Calculated properties

DFT (r2SCAN) predicts that V₂Ni₃Ga (space group Cmmm, #65) has a mean Bader basin volume V_Bader of V of 10.1 Å^3, a mean Bader basin volume V_Bader of Ni of 13.2 Å^3 and a mean Bader basin volume V_Bader of Ga of 12.9 Å^3.

DFT (r2SCAN) gives Cr₃GeC₂ (space group P6₃/mmc, #194) a volume-specific absorption cross-section σ_abs/V of a small sphere in H₂O (400–700 nm) of 14 μm²/μm³ and a volume-specific absorption cross-section σ_abs/V of a small sphere in H₂O (700–1350 nm) of 5.3 μm²/μm³.

DFT (r2SCAN) predicts that Hf₂PtAu₆ (space group C2/m, #12) has an ωp of 3.56 eV, an RMS Fermi velocity of 4.83 ×10⁵ m/s, a ρ0λ product of 21.0 ×10⁻¹⁶ Ω m², a plasma frequency along the direction where it is lowest of 2.89 eV, an ωp,max of 4.25 eV and a ρ × λ (best axis) of 15.9 ×10⁻¹⁶ Ω m².

DFT (r2SCAN) predicts that AgCuF₆ (space group R3̄, #148) (at 600 K) has a phonon frequency below which 50% of the heat is carried for a grain size of 100 nm of 67 cm^-1 and a phonon frequency below which 90% of the heat is carried for a grain size of 100 nm of 230 cm^-1.

r²SCAN+rVV10 gives Ba₃Sr₃As₄P₂ (space group P6̄2m, #189) an avg. on-site spring constant k of Ba of 78 N/m, an avg. on-site spring constant k of Sr of 69 N/m, an avg. on-site spring constant k of As of 89 N/m and an avg. on-site spring constant k of P of 91 N/m.

PBEsol+DMFT gives Hf4FeIr3 (space group I4/mmm) a largest persistent d-electron local moment in the paramagnet of 1.208 μ_B, a largest instantaneous d-electron local moment of 1.965 μ_B and a QP mass enhancement of 2.061.

r²SCAN+rVV10 gives TlUCl₆ (space group C2/m, #12) an occupation n_3p per Cl atom of 5.2 and a centroid of the occupied Cl 3p PDOS (E_VBM = 0) of -2.27 eV.

hybrid DFT (HSE06) predicts that Na2AgMnCl5 (space group Cmc21) has a largest unsigned sphere-projected magnetic moment among manganese sites of 4.44 μ_B.

DFT (r2SCAN) gives Pd₃Bi₂Se (space group C2/c, #15) an interband contribution to ε2 at 0.5 eV of 95, an interband contribution to ε2 at 0.75 eV of 80, an interband contribution to ε2 at 1 eV of 59, an interband contribution to ε2 at 1.25 eV of 49, an interband contribution to ε2 at 1.5 eV of 36 and an interband contribution to ε2 at 2 eV of 24.

DFT (r2SCAN) predicts that BiAuOS (space group C2/m, #12) has a ratio of bulk modulus to shear modulus of 1.81, a longitudinal sound velocity of 2.99 km s⁻¹, a transverse speed of sound of 1.68 km s⁻¹, a mean acoustic wave velocity of 1.87 km s⁻¹, a Debye temperature TD of 210 K and a κph,min of 0.50 W/m·K.

DFT (r2SCAN) gives ZrAgAu (space group P2₁/m, #11) an ωp of 2.59 eV, an RMS Fermi velocity of 4.11 ×10⁵ m/s, a ρ0λ product of 32.1 ×10⁻¹⁶ Ω m², a plasma frequency along the direction where it is lowest of 1.35 eV, an ωp,max of 3.68 eV and a ρ × λ (best axis) of 16.5 ×10⁻¹⁶ Ω m².

r²SCAN+rVV10 with HSE06 band edges predicts that S on Cd's site in Cd3TeS2 (space group Fdd2) (site 16b at 0.02 0.08 0.51) (remark: further charges may be stable) has a trap level Et − Ev (2+/+) of 0.12 eV, a trap depth Ec − Et (2+/+) of 1.55 eV, a trap level Et − Ev (+/0) of 0.22 eV, a trap depth Ec − Et (+/0) of 1.45 eV, a trap level Et − Ev (0/-) of 1.21 eV and a trap depth Ec − Et (0/-) of 0.46 eV.

r²SCAN+rVV10 predicts that C₈H₂₃AgN₂O₅ (space group P1̄, #2) has a shear modulus of 5.8 GPa, an E of 15.5 GPa, a Poisson ratio (ν) of 0.34, a ρ of 1.76 g/cc, a bulk modulus of elasticity of 14.6 GPa and an A^U of 1.3.

DFT (LDA) gives ZrNb₂Pt (space group P4₂/mmc, #131) an atomic volume of 17.5 Å^3/atom.

r²SCAN+rVV10 predicts that Pm-3m ZrRu(110) on R3m RbIO3(11-20) has a shortest nearest-neighbor distance across the interface of 2.05 Å and an interfacial dipole of 1.21 eV.

DFT (r2SCAN) gives TiTa3 (space group Pm-3n) an atomic volume of 18.0 Å^3/atom.

DFT (r2SCAN) gives ZrGeTe (space group P4/nmm, #129) a highest phonon energy ħω_max of 31 meV.

r²SCAN+U+rVV10 gives MnMoTeO₆ (space group P2₁2₁2, #18) a magnitude of the Mn spin magnetic moment with spin-orbit coupling of 4.20 μ_B.

r²SCAN+rVV10 gives Hg₂As₃Br (space group C2/c, #15) a formation enthalpy of -0.21 eV per atom.

DFT (r2SCAN) predicts that EuTl₂ (space group P6₃/mmc, #194) has a shear modulus of 22.3 GPa, an E of 55.9 GPa, a Poisson ratio (ν) of 0.25, a ρ of 10.3 g/cc, a bulk modulus of elasticity of 36.2 GPa and an A^U of 0.46.

HSE06+SOC predicts that PtSe₂ (space group R3̄m, #166) has an undoped electrical conductivity over relaxation time along the a axis at 600 K of 0.010 ×10¹⁸ per Ω m s, an undoped electrical conductivity over relaxation time along the a axis at 900 K of 0.22 ×10¹⁸ per Ω m s, an intrinsic σ/τ along c at 600 K of 0.013 ×10¹⁸ per Ω m s and an intrinsic σ/τ along c at 900 K of 0.24 ×10¹⁸ per Ω m s.

RPA, on RPBE's structures predicts that the (001) facet of CuAgAu₂ (space group P4/mmm, #123) has an E_ads^RPA(OH) of 0.25 eV.

r²SCAN+rVV10 predicts that Ge₂VS₇ (space group C2/m, #12) has a net magnetization of 0.00 μB/atom.

DFT (r2SCAN) predicts that ordered SrAuAs₀.₇₅P₀.₂₅ (space group Imm2, #44) (-0.5% biaxial strain in the (001) plane) has a wavenumber of the lowest-lying optical phonon at the Brillouin zone centre (negative if imaginary) of 26.11 cm^-1.

DFT (r2SCAN) predicts that Ru₂RhAl₃ (space group P4/mmm, #123) (remark: metallic, and in good metals electrons carry most of the heat) has an electronic thermal conductivity κe at room temperature estimated using the Wiedemann-Franz law of 87 W/m·K, a ratio of bulk modulus to shear modulus of 1.82, a longitudinal sound velocity of 6.86 km s⁻¹, a transverse speed of sound of 3.86 km s⁻¹, a mean acoustic wave velocity of 4.30 km s⁻¹, a Debye temperature TD of 541 K and a κph,min of 1.5 W/m·K.

r²SCAN+rVV10 predicts that AgGaGe2Se6 (space group Cc) has a B0 of 29 GPa.

DFT (LDA) gives an isolated sheet of Li₂PdBr₆ (space group P3̄1m, #162) (2 layers) a cleaving energy of 0.10 J m⁻².

DFT (r2SCAN) predicts that Rb₃BeF₅ (space group I4/mcm, #140) has a Be–F nearest-neighbor distance of 1.56 Å and a Rb–F nearest-neighbor distance of 2.74 Å.

DFT (r2SCAN) gives AmSeS (space group P2₁/c, #14) a mean Bader basin volume V_Bader of Am of 19.7 Å^3, a mean Bader basin volume V_Bader of Se of 23.0 Å^3 and a mean Bader basin volume V_Bader of S of 24.9 Å^3.

r²SCAN+rVV10 predicts that Sn₂SiS₄ (space group P2₁/c, #14) has an atomic volume of 24.4 Å^3/atom.

mBEEF gives β-InSe (space group P6₃/mmc, #194) a computed band gap of 1.02 eV. As measured, it has a band gap of 1.34 eV (as the energy of the lowest free exciton, at 17 K, by optical absorption, on a single crystal).

DFT (r2SCAN) gives MnRhCuSn (space group F4̄3m, #216) an on-site magnetic moment m_Mn of 3.97 μ_B, an on-site magnetic moment m_Rh of 0.16 μ_B and an on-site magnetic moment m_Sn of -0.03 μ_B.